First-principles data

r2SCAN+rVV10 gives CdZn4Te4S [Imm2] a calculated smallest direct gap including spin–orbit coupling (SOC) of 1.34 eV.
r²SCAN predicts that Zr<sub>3</sub>Ti<sub>3</sub>NiAs<sub>2</sub> [P-62m] has a shear modulus of 76.7 GPa, an E of 195 GPa, a Poisson's ratio of 0.27, a crystal density of 6.61 g/cm^3, a K of 140 GPa and a universal elastic anisotropy (A<sub>U</sub>) of 0.34.
PBEsol+DMFT predicts that AlRuO3 [Pm-3m] has a largest lasting magnetic moment of any d shell in the paramagnetic regime of 0.538 μ_B, a largest equal-time local magnetic moment of any d shell of 1.575 μ_B and a quasi-particle mass in units of the bare band mass of 1.500.
HSE06 gives Sc3PtGaAl2SnGe [Ima2] a calculated energy band gap of 0.00 eV.
PBEsol predicts that Mg2CdZnTe4 [Pmm2] (+3.38% shear strain between [010] and [100]) has a frequency of the lowest Γ-point optical mode (negative values denote imaginary frequencies) of 33.89 1/cm, a direction-averaged optical dielectric constant of 7.101 and a polarization-averaged long-wavelength refractive index of 2.665.
r2SCAN with HSE06 band edges gives a S dopant on a P site in defect zincblende Si<sub>3</sub>P<sub>4</sub> (remark: further charges may be stable) a (1+/0) level relative to the valence band maximum of 0.97 eV and a (1+/0) level's depth below the conduction band minimum of 0.04 eV.
r2SCAN+rVV10 predicts that BiInTe [Pnma] (at 600 K) has an upper cut-off frequency enclosing 50% of the integrated spectral thermal conductivity κ(ω) of 23 1/cm and an upper cut-off frequency enclosing 90% of the integrated spectral thermal conductivity κ(ω) of 48 1/cm.
r²SCAN gives Y<sub>6</sub>BiAs<sub>2</sub>P<sub>3</sub> [C2/m] an electric field gradient V<sub>zz</sub> at Bi of 8.63 ×10²¹ V/m², a Bi quadrupolar asymmetry parameter η<sub>Q</sub> of 0.32, a magnitude of the Bi quadrupole coupling constant of 88.1 MHz, a Bi NQR frequency ν<sub>NQR</sub> (highest line) of 14.6 MHz, an electric field gradient V<sub>zz</sub> at As of 0.72 ×10²¹ V/m² and an As quadrupolar asymmetry parameter η<sub>Q</sub> of 0.09.
r²SCAN predicts that UAsS [I4/mmm] has a net magnetic moment μ of 0.85 μB per atom. When UAsS (P4/nmm) is measured, the saturation moment per atom is 0.39 μB (4.2 K, spontaneous moment from easy-axis magnetisation).
r2SCAN+rVV10 predicts that Ba4As2BrCl [P2/m] has a convex hull distance ΔE<sub>hull</sub> of 3 meV atom⁻¹, a cohesive energy per atom of 4.19 eV/atom and a crystal density of 4.57 g/cm^3.
r2SCAN+rVV10 with HSE06 band edges predicts that an O monovacancy in Ba<sub>4</sub>O<sub>3</sub> [P-43m] (remark: further charges may be stable) has a number of unpaired spins in charge state -1 of 1.
r²SCAN predicts that Ca<sub>2</sub>Pt<sub>3</sub>Sn<sub>5</sub> [Cmc2<sub>1</sub>] has a distance between the nearest platinum and tin atoms of 2.65 angstrom, a distance between the nearest calcium and platinum atoms of 2.92 angstrom and a distance between the nearest calcium and tin atoms of 3.16 angstrom.
r²SCAN gives La<sub>2</sub>Pd<sub>3</sub>AuGe<sub>4</sub> [P-4m2] a N(E<sub>F</sub>) of 0.42 per eV per atom.
r²SCAN gives Mn<sub>2</sub>FeGe<sub>5</sub> [P-4n2] a shear modulus of 74.9 GPa, an E of 174 GPa, a Poisson's ratio of 0.16, a crystal density of 7.59 g/cm^3, a K of 84.2 GPa and a universal elastic anisotropy (A<sub>U</sub>) of 0.07.
r²SCAN gives Cu2NiInS4 [I-42m] an In 5p PDOS per atom integrated over occupied states of 1.5, a S 3p PDOS per atom integrated over occupied states of 4.8 and a DOS-weighted average of E − E<sub>F</sub> over occupied S 3p states of -3.85 eV.
r²SCAN gives Mg4Au5Al [P4/mmm] a distance between the nearest gold and aluminum atoms of 2.73 angstrom and a distance between the nearest magnesium and gold atoms of 2.83 angstrom.
r2SCAN+rVV10 with HSE06 band edges predicts that CdS(110) (F-43m) grown on Mg<sub>3</sub>Sb<sub>2</sub>(01-11) (P-3m1), fit 3 has a hole barrier from CdS into Mg<sub>3</sub>Sb<sub>2</sub> of -1.42 eV and an electron barrier from Mg<sub>3</sub>Sb<sub>2</sub> into CdS of 0.170 eV.
PBEsol gives a (110)-oriented ScZr<sub>4</sub>Cu surface [P4/mmm] (4.5 Å thick) a surface energy per unit area of 1.52 J/m^2.
r²SCAN predicts that YScPdPt [Amm2] has a shear modulus of 33.1 GPa, an E of 90.1 GPa, a Poisson's ratio of 0.36, a crystal density of 8.85 g/cm^3, a K of 105 GPa and a universal elastic anisotropy (A<sub>U</sub>) of 0.45.
r²SCAN gives YZrSn [P4/nmm] a N(E<sub>F</sub>) of 0.62 per eV per atom.
r2SCAN + spin-orbit coupling predicts that Ca2PtO4 [Imma] has a valence-band spin splitting of 0.00 meV, a valence-band spin-splitting coefficient α of 0.00 eV Å, a spin-splitting energy ΔE (CB) of 0.00 meV and a spin-splitting parameter α of the conduction band of 0.00 eV Å.
r2SCAN+rVV10 predicts that PtSe<sub>2</sub>(0001) (P-3m1) on top of GeTe(111) (Fm-3m) has a shortest film–substrate distance of 2.88 angstrom and an interfacial dipole shift of 0.403 eV.
r2SCAN+rVV10 predicts that K6O2IBr [P4/mmm] has a calculated energy band gap of 1.44 eV.
r2SCAN + spin-orbit coupling predicts that electron carriers in ordered Hg<sub>0.5</sub>Zn<sub>0.5</sub>O [R-3m] (remark: The undoped crystal's own electrons and holes change the coefficient by 10 μV/K or more up to 10¹⁸ per cm³ at 900 K, and the second set's often at heavier doping and lower temperature too. Those values hang on the gap, and on giving electrons and holes the same relaxation time. r2SCAN usually makes a gap too narrow. HSE06 gives these bands a gap of 2.28 eV) has a thermopower at 600 K for a doping level of 1e+18 cm⁻³ of -468 μV/K, a thermopower at 600 K for a doping level of 1e+19 cm⁻³ of -274 μV/K and a thermopower at 600 K for a doping level of 1e+20 cm⁻³ of -111 μV/K.
r2SCAN with HSE06 band edges predicts that N on O's site in BaTiO3 [Amm2] (site 4e at 0.5 0.24 0.27) (remark: By its imaginary polar vibration the perfect crystal would distort at 0 K, and these numbers are for the undistorted form) has a (3+/2+) level relative to the valence band maximum of 1.38 eV and a (3+/2+) level's depth below the conduction band minimum of 2.36 eV.
r2SCAN+rVV10 gives the (110) surface of ZnBeTe2 [I-42d] (atoms: as cut) an E<sub>vac</sub> − E<sub>VBM</sub> (semilocal DFT) of 5.02 eV and a depth of the conduction band minimum below the vacuum level in semilocal DFT of 2.81 eV.
r2SCAN+D3(BJ) predicts that C<sub>6</sub>H<sub>4</sub>Br<sub>2</sub>S [P2<sub>1</sub>/c] (pressurized to 0.5 GPa) has a calculated minimum direct energy gap of 2.738 eV.
r2SCAN+rVV10 predicts that C<sub>17</sub>H<sub>18</sub>O<sub>2</sub> [P2<sub>1</sub>] has a cell volume per atom of 8.9 Å3/atom.
r2SCAN+rVV10 predicts that a (11-20)-oriented cinnabar mercury(II) telluride surface (Te-terminated, with 2 Hg (out of 3 Hg) and Te beneath and, on the other side, terminated by Hg (out of 3 Hg), with 2 Te and 3 Hg beneath) has an avg. surface energy γ<sub>s</sub> of 0.34 J/m^2 and an average isotropic surface stress (positive = tensile) of 0.1 N/m.
SevenNet-l3i5 (machine-learned potential) predicts that Hf<sub>2</sub>Zr<sub>3</sub>TiN<sub>6</sub> [P-62m] has an incompressibility of 270 GPa.
r²SCAN gives Pd8Al2Ge [C2/m] an interband imaginary permittivity ε″ at 3 eV of 9.9 and an interband imaginary permittivity ε″ at 5 eV of 5.9.
r2SCAN+rVV10 gives a (100)-oriented Sc<sub>6</sub>Ga<sub>2</sub>O surface [Fm-3m] a surface energy per unit area of 1.39 J/m^2.